Task: estimate the r2SCAN result for In₃Ga₂AlN₆ (P2, monoclinic).
Answer: a-axis lattice constant 4.768 Å, unit-cell parameter b 4.736 Å and c lattice constant 7.393 Å

Q: What does r2SCAN give for the point defect Te_S (6-fold site) in Nb₃S₄ (P6₃/m, hexagonal) (1 in 16)?
A: The a-axis lattice constant is 9.742 Å, the c lattice constant is 3.443 Å, the doped-site bond distance d_avg, averaged over the 6 nearest neighbours is 2.786 Å and the lattice volume change on a per-atom basis is 3.754 %.

Q: What does r2SCAN+rVV10 give for the point defect Ge_Te (3-fold site) in SnSb₂Te₄ (R3̄m, rhombohedral) (1 in 16)?
A: The a-axis lattice constant is 4.289 Å, the c lattice constant is 41.46 Å, the doped-site bond distance d_avg, averaged over the 3 nearest neighbours is 2.792 Å and the lattice volume change on a per-atom basis is -3.456 %.

Q: What does r2SCAN give for the point defect Ga_Ge (9-fold site) in ScNi₆Ge₄ (P6̄m2, hexagonal) (1 in 12)?
A: The a-axis lattice constant is 6.748 Å, the c lattice constant is 3.638 Å, the doped-site bond distance d_avg, averaged over the 9 nearest neighbours is 2.389 Å and the lattice volume change on a per-atom basis is -0.001 %.

Task: estimate the r2SCAN result for NbB (niobium monoboride) (I4₁/amd, tetragonal) (at 10 GPa).
Answer: a-axis lattice constant 3.189 Å, c lattice constant 17.34 Å, crystal density 7.812 g/cm^3, average nearest-neighbour interatomic distance 2.136 Å and Nb-site bond length averaged over the 7 nearest neighbours 2.408 Å
Experiment gives NbB (δ, orthorhombic, Cmcm) at ambient pressure a density of 7.57 g/cm³ (theoretical density from lattice).

Task: estimate the r2SCAN result for NiAgCu₅ (R3m, rhombohedral).
Answer: a-axis lattice constant 2.599 Å, c lattice constant 43.83 Å, crystal density 9.412 g/cm^3 and average nearest-neighbour interatomic distance 2.515 Å

Q: What does HSE06+D3 give for C₁₁H₇N (P2₁, monoclinic)?
A: The a-axis lattice constant is 3.991 Å, the unit-cell parameter b is 13.52 Å, the c lattice constant is 7.359 Å, the crystal density is 1.304 g/cm^3, the average nearest-neighbour interatomic distance is 1.140 Å and the ∠(a, c) of the conventional cell is 100.7 degrees.

Q: What does vdW-DF3-opt2 give for pyrite-type RuS2 (Pa-3)?
A: The a-axis lattice constant is 5.629 Å.
In experiments on it, a = 5.59 Å (laurite, natural crystal, X-ray diffraction).

Q: What does r2SCAN give for monoclinic trinickel tetraselenide?
A: The a-axis lattice constant is 12.05 Å, the unit-cell parameter b is 3.625 Å, the c lattice constant is 6.145 Å, the crystal density is 7.033 g/cm^3, the average nearest-neighbour interatomic distance is 2.411 Å and the ∠(a, c) of the conventional cell is 120.1 degrees.
In experiments on it, a = 12.15 Å (powder, diffraction, on the paper's own axes) and the density is 6.96 g/cm³ (wilkmanite, X-ray density).

Task: estimate the revPBE+D3 result for claudetite (As2O3) (P21/c).
Answer: a-axis lattice constant 4.527 Å, unit-cell parameter b 12.749 Å, c lattice constant 6.734 Å and β 127.60 degrees
When it is measured, a = 4.546, b = 13.001 Å (X-ray diffraction, on the paper's own axes).

Q: What does r2SCAN give for Ti₂AgAl₃ (Cmmm, orthorhombic) (-1.5% biaxial strain in the (010) plane)?
A: The a-axis lattice constant is 3.894 Å, the unit-cell parameter b is 12.55 Å, the c lattice constant is 3.863 Å, the crystal density is 5.005 g/cm^3, the average nearest-neighbour interatomic distance is 2.743 Å and the shortest Ag–neighbor distance in the first coordination shell is 2.743 Å.

Task: estimate the HSE06 result for LiSr4TaNb2O12 (I4/mmm).
Answer: a-axis lattice constant 8.029 Å, c lattice constant 8.045 Å, crystal density 5.867 g/cm^3 and average nearest-neighbour interatomic distance 2.128 Å

Q: What does PBEsol give for gamma-MnS (P63mc) (at 1.5 GPa) (remark: not the ground state)?
A: The a-axis lattice constant is 3.893 Å, the c lattice constant is 6.277 Å, the crystal density is 3.507 g/cm^3, the average nearest-neighbour interatomic distance is 2.372 Å, the shortest Mn–neighbor distance in the first coordination shell is 2.372 Å and the maximum first-shell Mn–neighbour separation r_max is 2.380 Å.
In the lab, MnS (wurtzite, P63mc) at ambient pressure shows a density of 3.248 g/cm³. In the lab, MnS (γ, wurtzite, P63mc) at ambient pressure shows a = 3.987 Å (298 K).

Task: estimate the HSE06 result for ordered Cs₀.₂₅K₀.₇₅Cl (Cmmm, orthorhombic) (+4.5% biaxial strain in the (010) plane).
Answer: a-axis lattice constant 9.686 Å, unit-cell parameter b 12.89 Å, c lattice constant 4.817 Å, crystal density 2.165 g/cm^3, average nearest-neighbour interatomic distance 3.192 Å and shortest Cl–neighbor distance in the first coordination shell 3.097 Å

Q: What does HSE06 give for Li₁₀SiP₂Se₁₂ (P4₂mc, tetragonal)?
A: The a-axis lattice constant is 9.201 Å, the c lattice constant is 13.26 Å, the crystal density is 3.274 g/cm^3, the average nearest-neighbour interatomic distance is 2.352 Å, the shortest P–neighbor distance in the first coordination shell is 2.191 Å and the maximum first-shell P–neighbour separation r_max is 2.217 Å.

Q: What does r2SCAN give for BaLa₂FeS₅ (I4/mcm, tetragonal) (spins ferromagnetic)?
A: The a-axis lattice constant is 8.012 Å, the c lattice constant is 13.52 Å, the crystal density is 4.833 g/cm^3 and the average nearest-neighbour interatomic distance is 2.599 Å.

Q: What does r2SCAN+D3(BJ) give for the point defect Si_S (4-fold site) in Bi₂OS₂ (Cmme, orthorhombic) (1 in 12)?
A: The a-axis lattice constant is 5.592 Å, the unit-cell parameter b is 5.578 Å, the c lattice constant is 13.91 Å, the doped-site bond distance d_avg, averaged over the 4 nearest neighbours is 2.830 Å and the lattice volume change on a per-atom basis is 0.200 %.

Q: What does PBE give for Ba2V2Te2O11 (P21/m)?
A: The a-axis lattice constant is 7.659 Å, the unit-cell parameter b is 7.778 Å, the c lattice constant is 9.751 Å and the β is 93.99 degrees.

Q: What does r2SCAN give for Ga substituting for Au (next to 12 Au) in RhAu7 (Fm-3m) (1 in 28)?
A: The a-axis lattice constant is 8.154 Å, the doped-site bond distance d_avg, averaged over the 12 nearest neighbours is 2.856 Å and the lattice volume change on a per-atom basis is -0.394 %.

Task: estimate the r2SCAN result for D022 niobium trialuminide.
Answer: a-axis lattice constant 3.830 Å, c lattice constant 8.570 Å, crystal density 4.592 g/cm^3 and average nearest-neighbour interatomic distance 2.709 Å
When it is measured, a = 3.841, c = 8.609 Å (D0_22). When NbAl3 (DO22, I4/mmm) is measured, the density is 4.5 g/cm³ (approximate).

Q: What does r2SCAN+D3(BJ) give for the point defect P_Se (site 3 of 5) in ordered WSe₁.₂₅Te₀.₇₅ (P3m1, trigonal) (20% P)?
A: The a-axis lattice constant is 3.384 Å, the c lattice constant is 26.62 Å, the doped-site bond distance d_avg, averaged over the 3 nearest neighbours is 2.393 Å and the lattice volume change on a per-atom basis is -1.234 %.

Q: What does r2SCAN give for ScNiZn₄ (Pmma, orthorhombic)?
A: The a-axis lattice constant is 7.067 Å, the unit-cell parameter b is 3.948 Å and the c lattice constant is 6.450 Å.

Q: What does PBEsol give for Rb₃CrH₆ (Fm3̄m, cubic)?
A: The a-axis lattice constant is 8.732 Å.

Task: estimate the HSE06+D3 result for SiHF₃ (trifluorosilane) (P6₃, hexagonal) (at 8 GPa).
Answer: a-axis lattice constant 5.289 Å, crystal density 2.754 g/cm^3, average nearest-neighbour interatomic distance 1.517 Å and average distance from the Si site to the atoms in its nearest-neighbour shell 1.430 Å

Task: estimate the r2SCAN result for the point defect Ti_Sc (next to 4 Ni, 1 Pd and 3 Zn) in Sc₄PdNi₂Zn (R3̄m, rhombohedral) (1 in 16).
Answer: a-axis lattice constant 4.551 Å, c lattice constant 22.43 Å, doped-site bond distance d_avg, averaged over the 8 nearest neighbours 2.627 Å and lattice volume change on a per-atom basis -0.744 %

Q: What does PBEsol give for the point defect C_Al in Al₆Ge₅ (R3̄c, rhombohedral) (8.33% C)?
A: The a-axis lattice constant is 11.15 Å, the c lattice constant is 11.69 Å, the doped-site bond distance d_avg, averaged over the 5 nearest neighbours is 2.137 Å and the lattice volume change on a per-atom basis is -5.011 %.

Task: estimate the r2SCAN result for TiWCo₈Al₂ (P3m1, trigonal).
Answer: a-axis lattice constant 4.706 Å and c lattice constant 7.600 Å

Q: What does PBEsol give for Ag₂Al (P2₁/m, monoclinic)?
A: The a-axis lattice constant is 4.733 Å, the unit-cell parameter b is 3.013 Å, the c lattice constant is 7.136 Å, the crystal density is 8.281 g/cm^3, the average nearest-neighbour interatomic distance is 2.700 Å and the ∠(a, c) of the conventional cell is 107.0 degrees.
Measurements on Ag2Al (Mg type (hP2), P63/mmc) find a density of 8.12 g/cm³.

Task: estimate the HSE06 result for ordered Mg₀.₆Hg₀.₄S₀.₂Te₀.₈ (R3m, rhombohedral).
Answer: a-axis lattice constant 4.496 Å, c lattice constant 55.06 Å, crystal density 5.253 g/cm^3, average nearest-neighbour interatomic distance 2.726 Å, shortest Te–neighbor distance in the first coordination shell 2.764 Å and maximum first-shell Te–neighbour separation r_max 2.830 Å

Task: estimate the PBE+D3 result for Tl₂Hg₃Se₄ (C2/c, monoclinic).
Answer: a-axis lattice constant 12.010 Å, unit-cell parameter b 7.011 Å, c lattice constant 13.276 Å and β 116.65 degrees

Q: What does r2SCAN+D3 give for KI (Fm-3m)?
A: The a-axis lattice constant is 7.018 Å.
Measurements on KI (Fm-3m) find a = 7.07 Å.

Task: estimate the PBEsol result for Mn3Sn (P63/mmc) (at 6 GPa).
Answer: a-axis lattice constant 5.307 Å, c lattice constant 4.207 Å, crystal density 9.178 g/cm^3, average nearest-neighbour interatomic distance 2.477 Å, shortest Sn–neighbor distance in the first coordination shell 2.657 Å and maximum first-shell Sn–neighbour separation r_max 2.685 Å